Calculated properties

Sc2Mg2Ru in I4/mmm by r²SCAN => plasma energy 4.44 eV, Fermi velocity v_F (rms) 5.86 ×10⁵ m/s, resistivity–mean free path product (ρλ) 15.3 ×10⁻¹⁶ Ω m², minimum plasma frequency 4.01 eV, plasma frequency along the direction where it is highest 5.20 eV, best-axis ρλ 11.0 ×10⁻¹⁶ Ω m²
rhombohedral BaPtF in R3̄m by r²SCAN => single-axis rms displacement u_rms (Ba, 0 K) 0.039 angstrom, single-axis rms displacement u_rms (Pt, 0 K) 0.032 angstrom, single-axis rms displacement u_rms (F, 0 K) 0.071 angstrom
orthorhombic InGaAl₃P₅ in Imm2, +0.5% (001) biaxial strain by r²SCAN => theoretical smallest direct gap 1.858 eV
tetragonal Sc₂NiIn₈ in P4/mmm by r²SCAN => theoretical VBM–CBM gap 0.00 eV
orthorhombic La₂Mg₄NiAg in Amm2 by r²SCAN => energy width ΔE of the hyperbolic window 0.00 eV, interband ε_2 averaged over 800–2500 nm 37
RbPtPb in C2/m by r²SCAN => density of states at the Fermi energy 0.28 per eV per atom
Cr2F5 in C2/c by r²SCAN+U => single-axis rms displacement u_rms (Cr, 0 K) 0.042 angstrom, single-axis rms displacement u_rms (F, 0 K) 0.066 angstrom
ruthenium aluminide (110) deposited on niobium carbide (001) by r²SCAN+rVV10 => W_sep 2.99 J m-2, adhesion work (no more than twice the surface energy of the metal) 2.99 J m-2, contact angle 83.9 degrees, interfacial separation 1.62 angstrom
orthorhombic NbWMo in Fmm2 by r²SCAN => average Bader volume per Nb atom 15.2 Å^3, average Bader volume per W atom 17.6 Å^3, average Bader volume per Mo atom 16.5 Å^3
cubic Fr₂SeCl₆ in Fm3̄m by r²SCAN+rVV10 => convex hull distance ΔE_hull 0.0 meV atom⁻¹, D_calc 4.41 g cm⁻³, DFT+SOC formation energy -1.416 eV per atom
monoclinic LiAgGaBr₅ in C2/c by r²SCAN+rVV10 => cell volume per atom 28.1 Å3/atom
a-GeTeS (atomic ratio Ge:Te:S = 39:34:27) by r²SCAN+rVV10 (remark: a learned potential made the glass) => material density 4.521 g cm⁻³, Young's modulus 23.678 GPa, ⟨CN⟩ 2.743, mean bond distance 2.480 angstrom, energy of formation ΔE_f -0.081 eV per atom
β-Ca₂SiO₄, interstitial calcium by r²SCAN with HSE06 band edges => transition level ε(2+/0) measured from the VBM 5.31 eV, transition level ε(2+/0) measured down from the CBM 1.33 eV
rhombohedral Y₂Mn₂Ni₁₅ in R3̄m by r²SCAN => average Bader volume per Y atom 14.1 Å^3, average Bader volume per Mn atom 11.2 Å^3, average Bader volume per Ni atom 12.6 Å^3
SrFe2Sb2 in P-3m1, on the lattice of SrMn2Sb2 by HSE06 (remark: doubtful: it relaxed to a cell whose proportions differ from the given one's by over 8%) => lowest q = 0 optical phonon frequency ν_opt (minus sign if imaginary) -286.0 cm-1
Th2N2Te in I4/mmm by r²SCAN => absolute ratio of negative- to positive-Grüneisen mode contributions to thermal expansion at room temperature, calculated with r²SCAN 0.00 %, α_V/3 at room temperature (r2SCAN, full QHA) 10.6 ppm/°C
tetragonal BaMg₈Ag₄ in I4/mmm by r²SCAN => elastic stiffness constant C11 89.8 GPa, elastic stiffness constant C12 25.1 GPa, elastic stiffness constant C13 26.8 GPa, elastic stiffness constant C33 95.7 GPa, elastic stiffness constant C44 7.0 GPa, elastic stiffness constant C66 14.4 GPa
trigonal Y₂ScN₃ in P3̄m1 by HSE06 => theoretical lowest direct bandgap 1.63 eV, theoretical energy gap including spin-orbit interaction 0.97 eV, D_calc 5.45 g cm⁻³, energy relative to competing phases 52 meV atom⁻¹
hexagonal YCuSi in P6₃/mmc, germanium replacing silicon, 1 out of 8 by GGA-PBEsol => average DOS within approximately ±0.4 eV of the Fermi level 0.441 states/eV per atom
monoclinic AcHO₂ in P2₁, (1 0 0)-oriented surface, t_film = 8.5 Å by HSE06 => surface ionization potential (IP) 5.30 eV
monoclinic YMn₉Fe₃ in C2/m by r²SCAN => enthalpy of formation 0.04 eV per atom
orthorhombic Sc₂SbSe in Pmmn by PBEsol + SOC => electron-phonon resistivity at 300 K 28.0 μΩ-cm
Ba2Se3S in P1 by r²SCAN+rVV10 => EFG V_zz (S) 26.1 ×10²¹ V/m², (V_xx − V_yy)/V_zz at the S site 0.10, magnitude of e²qQ/h at the S site 43.9 MHz, maximum sulfur nuclear quadrupole resonance (NQR) frequency 22.0 MHz
monoclinic Ba₂CaLa₃Ge₃Sn₃ in C2 by GGA-PBEsol => enthalpy of formation -0.69 eV per atom
tetragonal BaIr₄In₆ in I4̄2m by r²SCAN => density of states at the Fermi energy 0.64 per eV per atom
trigonal BaGe₄O₉ in P321, neutral barium-site vacancy, Ba-rich growth conditions by r²SCAN => E_f (unrelaxed) 12.88 eV, change in net magnetisation 2 μB
NiCrO4 in Cmcm by r²SCAN+U => bulk modulus 85 GPa
tetragonal Li₅Pt₂H₉ in I4/mcm by r²SCAN => convex hull distance ΔE_hull 4 meV atom⁻¹, cohesive energy 3.00 eV per atom, D_calc 4.93 g cm⁻³, DFT+SOC formation energy -0.478 eV per atom
tetragonal Pu₂Ti₂O₅Se₂ in I4/mmm by HSE06 => theoretical single-spin-channel band gap 1.19 eV
tetragonal UO₃ in I4₁/amd by r²SCAN => cell volume per atom 15.0 Å3/atom; vs measured: UO3 (Pm-3m): volume 17.82 Å³/atom (diffraction)
orthorhombic LaSc₂NiRh₂Sn₃ in Amm2 by r²SCAN => interband ε_2 averaged over 800–2500 nm 26
triclinic Ca₄Fe₉O₁₇ in P1 by r²SCAN+U => average net Bader charge per Ca atom 1.59 e, average net Bader charge per Fe atom 1.82 e, average net Bader charge per O atom -1.33 e